According to DFT-r2SCAN, KCuSe (P6_3/mmc) has a D_calc of 4.18 g/cm3 and an E_coh per atom of 3.23 eV per atom.
According to DFT-PBEsol, antifluorite Li2Te (Fm-3m) (+1.2% uniaxial strain along [111]) has a lattice parameter a of 6.464 Å, a D_calc of 3.480 g/cm3, a ⟨d_NN⟩ of 2.794 Å, a smallest first-neighbour distance of tellurium of 2.794 Å, a distance from tellurium to the furthest atom in its first coordination sphere of 2.816 Å and an average strain perpendicular to the loading direction of -0.220 %. Measurements on unstrained Li2Te (cF12, Fm-3m) find a = 6.51 Å. Measurements on unstrained Li2Te (fluorite, Fm-3m) find a density of 3.39 g/cm³ (X-ray).
According to PBEsol, quasi-harmonic to first order, Ni3Si7P10 (Cm) has a PBEsol coefficient of linear thermal expansion (CLTE) at room temperature, averaged over the three axes of 3.5 ppm/K, a PBEsol mean coefficient of linear thermal expansion (CLTE) between 300 and 1000 K of 4.8 ppm/K, a thermodynamic Gruneisen parameter γ_th from PBEsol at room temperature of 0.59 and a (∂P/∂T)_V at room temperature from PBEsol of 1.17 MPa/K.
At the r²SCAN+rVV10 level, Os3C5O5Br7 (P1) shows a ΔE_f of -0.6 eV per atom.
According to GW (G₀W₀@PBE), antifluorite Na2O (at 7.5 GPa) has a computed min. direct gap of 4.519 eV.
According to DFT-r2SCAN, AgTlI2 (I4/mcm) has a ΔE_f of -0.7 eV per atom.
At the DFT-PBE level, CsScCl3 (P6_3/mmc) shows a D_calc of 3.09 g/cm3, a formation energy with respect to competing phases of 19 meV atom⁻¹ and an E_coh per atom of 3.85 eV per atom.
At the DFT-PBEsol level, GaCuS2 (P3m1) shows a lowest zone-center optical phonon frequency (negative if imaginary) of 64.17 1/cm.
According to DFT-r2SCAN, MnZn2As2 (P-3m1) has a D_calc of 5.99 g/cm3, an E_coh per atom of 2.63 eV per atom and an electronic DOS g(E_F) of 0.02 per eV per atom.
According to r²SCAN+rVV10, hexagonal LaCl3 has a computed direct gap E_g^dir of 4.47 eV. In the lab, it shows a band gap of 7.0 eV.
At the HSE06@PBE level, ordered Sr0.25Ca0.75O (C2/m) shows a computed min. direct gap of 5.662 eV.
At the DFT-PBE level, Cr5F14 (P4/m) shows a net magnetic moment μ of 0.0 Bohr magnetons per atom.
According to VASP (HSE06 on PBE+U geometries), the C point defect in the Al12Ga21In3N36 host has an E_t − E_v of 1.089 eV, a temperature of the DLTS peak of 501 K, an E_PL of 1.88 eV and a radiative capture coefficient for electrons of 0.398 10⁻¹³ cm³/s.
At the DFT-PBEsol level, β-cristobalite SiO2 (I-42d) shows an atomic volume of 15 Å³/atom. In experiments on SiO2 (P3121), the volume is 12.56 Å³/atom (diffraction).
According to DFT-HSE06, BaBiO3 (Pm-3m) has a net magnetic moment μ of 0.0 Bohr magnetons per atom.
According to DFT-PBEsol, rock-salt SrSe (Fm-3m) (-0.8% uniaxial strain along [110]) has a D_calc of 4.671 g/cm3, a ⟨d_NN⟩ of 3.091 Å, a smallest first-neighbour distance of strontium of 3.091 Å, a distance from strontium to the furthest atom in its first coordination sphere of 3.099 Å and an average strain perpendicular to the loading direction of 0.217 %. Experimentally, unstrained SrSe (Fm-3m) has a density of 4.54 g/cm³.